DFT results

We ran MACE-MPA-0 (machine-learned potential) on tetragonal Sn2Cu5 [P4/mmm, tetragonal] and found that its lowest optical phonon frequency at Γ (imaginary shown as negative) is 74.04 1/cm.
When cubic Mn7Co [Fm-3m, cubic] is calculated with DFT-PBEsol, the lowest optical phonon frequency at Γ (imaginary shown as negative) is 139.9 1/cm.
When rhombohedral Li2NaP [R3m, rhombohedral] is calculated with SG4, the lowest optical phonon frequency at Γ (imaginary shown as negative) is 117.3 1/cm.
When cubic Rb3TeF [Pm-3m, cubic] (+1% biaxial strain in the (001) plane) is calculated with hybrid DFT (HSE06), the lowest optical phonon frequency at Γ (imaginary shown as negative) is 44.69 1/cm.
When tetragonal CuAuPt2 [P4mm, tetragonal] is calculated with EAM (force field), the lowest optical phonon frequency at Γ (imaginary shown as negative) is 67.52 1/cm.
When TaNbW2C3 [R3m] is calculated with DFT-PBEsol, the lowest optical phonon frequency at Γ (imaginary shown as negative) is 68.49 1/cm, the phonon contribution to the basal-plane electrical resistivity at room temperature is 34.97 μΩ·cm, the c-axis ρ_e-ph at room temperature is 58.44 μΩ·cm, the e-ph coupling constant is 0.743 and the electron mean free path (EMFP) at room temperature is 3.066 nm.
We ran DFT-PBEsol on monoclinic CuCrTe4 [P2/m, monoclinic] and found that its lowest optical phonon frequency at Γ (imaginary shown as negative) is 52.64 1/cm.
When tetragonal AlHfMg2 [P4/mmm, tetragonal] is calculated with MACE-MPA-0 (machine-learned potential), the lowest optical phonon frequency at Γ (imaginary shown as negative) is 156.4 1/cm.
We ran DFT (r2SCAN) on half-Heusler NiLuSb and found that its lowest optical phonon frequency at Γ (imaginary shown as negative) is 160.1 1/cm, its mean κ_lat (T = 300 K) is 11.10 W/(m·K) and its Tr(κ_L)/3 at room temperature with zero isotopic mass variance is 11.34 W/(m·K). As measured, it has a thermal conductivity of 5.9 W/(m K) (polycrystal, 300 K, less the electrons' part, laser flash).
When tetragonal RhZrLu2 [P4/mmm, tetragonal] (on the lattice of Hf2ZrRh) is calculated with hybrid DFT (HSE06), the lowest optical phonon frequency at Γ (imaginary shown as negative) is 81.53 1/cm.
We ran DFT-PBEsol on tetragonal B4P2BiSb [P-4m2, tetragonal] and found that its lowest optical phonon frequency at Γ (imaginary shown as negative) is 87.09 1/cm.
We ran hybrid DFT (HSE06) on rhombohedral AuRbF6 [R-3m, rhombohedral] and found that its lowest optical phonon frequency at Γ (imaginary shown as negative) is -26.48 1/cm.
When orthorhombic GaRe5 [Cmmm, orthorhombic] (+3% biaxial strain in the (100) plane) is calculated with DFT-PBEsol, the lowest optical phonon frequency at Γ (imaginary shown as negative) is 53.64 1/cm.
When orthorhombic Pt3TiZr2GeSi2 [Imm2, orthorhombic] (+1.5% shear strain between [010] and [001]) is calculated with DFT-PBEsol, the lowest optical phonon frequency at Γ (imaginary shown as negative) is 93.93 1/cm, the mean high-frequency relative permittivity is 17.33 and the orientationally averaged refractive index in the long-wavelength limit is 4.163.
When tetragonal YInSc2N4 [P4mm, tetragonal] is calculated with DFT-PBEsol (remark: doubtful: two programs disagree under PBEsol), the lowest optical phonon frequency at Γ (imaginary shown as negative) is 107.9 1/cm.
When cubic In6Zr [Fm-3m, cubic] is calculated with DFT-PBEsol, the lowest optical phonon frequency at Γ (imaginary shown as negative) is 15.53 1/cm, the e-ph coupling constant is 0.979 and the electron mean free path (EMFP) at room temperature is 4.137 nm.